Computed values

Task: estimate the r2SCAN+rVV10 result for Ni<sub>2</sub>VTe<sub>2</sub>Se (P2<sub>1</sub>/m).
Answer: elastic stiffness C44 36.4 GPa, elastic stiffness C55 17.7 GPa, elastic stiffness C66 16.7 GPa, elastic stiffness C15 2.5 GPa, elastic stiffness C25 5.9 GPa and elastic stiffness C35 24.5 GPa

Task: estimate the r²SCAN result for Na3ReO5 (P3121) (remark: signs depend on the cell's orientation).
Answer: optical-phonon contribution to the Pockels tensor element r<sub>41</sub> 1.20 pm/V and optical-phonon contribution to the Pockels tensor element r<sub>11</sub> 0.28 pm/V

Task: estimate the GGA-PBEsol result for ZrRh<sub>2</sub>Li (P4/mmm) (+2.4% [110]/[001] shear strain).
Answer: min. optical phonon freq. at Γ (imag. as negative) 121.6 1/cm

Task: estimate the r²SCAN result for the (101) facet of BaCo<sub>2</sub>B<sub>2</sub> (I4/mmm) (13.7 Å thick film).
Answer: E<sub>vac</sub> − E<sub>F</sub> 3.77 eV

Task: estimate the r²SCAN result for Ba<sub>2</sub>Ag<sub>3</sub>Zn<sub>4</sub>Sn (P-4m2).
Answer: shear modulus 13.4 GPa, modulus of elasticity in tension 36.9 GPa, negative ratio of transverse to axial strain 0.38, mass density 6.84 g/cc and hydrostatic bulk modulus 51.2 GPa

Q: What does HSE06+D3 give for MnRuO<sub>3</sub>(SO<sub>4</sub>) (P-1)?
A: The maximum atomic magnetic moment μ<sub>max</sub> is 4.14 μ_B and the net magnetization is 0.00 T.

Q: What does GGA-PBEsol give for ScIn<sub>3</sub>Ga<sub>4</sub>N<sub>8</sub> (Pm)?
A: The calculated max. energy gap near E<sub>F</sub> is 0.708 eV and the calculated energy separation between the highest filled and lowest empty states is 0.708 eV.

Q: What does r²SCAN give for the 119Sn Mössbauer resonance in Ba<sub>2</sub>Pd<sub>4</sub>CuSn<sub>3</sub> (P-4m2)?
A: The mean isomer shift δ with respect to CaSnO<sub>3</sub> or SnO<sub>2</sub> is 1.93 mm/s.

Task: estimate the r2SCAN and r2SCAN+rVV10 result for Ag<sub>2</sub>InAlSe<sub>4</sub> (I-4).
Answer: electronic dielectric constant 6.99, ionic contribution to the dielectric constant 2.63, n 2.64, optical anisotropy Δn 0.025, reflectance R (hν < E<sub>g</sub>) 0.204 and clamped-ion polarisability 33.0 Å³ per formula unit

Task: estimate the r²SCAN result for monoclinic AlNbO<sub>4</sub>.
Answer: E<sub>f</sub> -3.04 eV per atom

Q: What does r²SCAN give for GaSbO<sub>3</sub> (Pcca)?
A: The 5p orbital population per Sb atom (occupied states) is 1.5, the centroid of the occupied Sb 5p PDOS (E<sub>VBM</sub> = 0) is -4.30 eV, the 2p orbital population per O atom (occupied states) is 5.0 and the centroid of the occupied O 2p PDOS (E<sub>VBM</sub> = 0) is -3.64 eV.

Q: What does r2SCAN+U+rVV10 give for Cu2CoSbO5 (C2/c)?
A: The E<sub>f</sub> is -1.13 eV per atom.

Task: estimate the r²SCAN result for half-Heusler MgAgAs (NM calculation).
Answer: atomic volume 20.7 Å3/atom
In the lab, MgAgAs (F-43m) shows a volume of 20.25 Å³/atom (diffraction).

Q: What does r²SCAN give for YZr2Sn (Cmcm)?
A: The plasma frequency anisotropy ω<sub>p</sub>,mid/ω<sub>p</sub>,max along the principal axes is 0.73, the flat-surface solar absorptance is 45 %, the visible light transmission (VLT) at 200 nm film thickness is 0.00 %, the localised surface plasmon Q factor (−ε<sub>1</sub>/ε<sub>2</sub>) for 555 nm light is 0.00, the reflectivity R(λ = 555 nm) is 53 % and the reflectivity difference ΔR between polarisations at λ = 555 nm is 7 points.

Task: estimate the r²SCAN result for MgGa<sub>2</sub>S<sub>4</sub> (I-4).
Answer: in-plane electron effective mass m*<sub>ab</sub> 0.30 m_0 and electron effective mass along c 0.34 m_0

Q: What does r2SCAN+U give for VP<sub>2</sub>O<sub>7</sub> (C2/c)?
A: The maximum phonon frequency is 1365 1/cm, the highest long-wavelength LO phonon frequency ω<sub>LO</sub> is 1356 1/cm, the arithmetic mean of the phonon frequencies is 536 1/cm, the Debye characteristic temperature from the first moment of the phonon spectrum is 1027 K, the largest gap in the vibrational density of states (VDOS) is 75 1/cm and the zero-point vibrational energy is 99.6 meV/atom.